Calculated properties

| compound | theory | calculated direct band gap [eV] | experimental value |
|---|---|---|---|
| zinc-blende BAs | HSE06@PBE | 4.096 | smallest direct gap 4.12 eV (zinc blende, 300 K, spectroscopic ellipsometry) |